DFT results

Crystal, Space group, System, Functional, Volume per atom [Å³ per atom], lab value
PbZnSe2, #123, -, GGA-PBEsol, 23.7, -
BaMg2P2, #70, -, r2SCAN meta-GGA, 25.3, -
MgCu7S5Se3, #156, (0001) plane strained biaxially by +1%, r2SCAN meta-GGA, 19.1, -
aluminum nitride (AlN), -, -, PBE0, 10.4, volume = 10.43 Å³/atom (diffraction)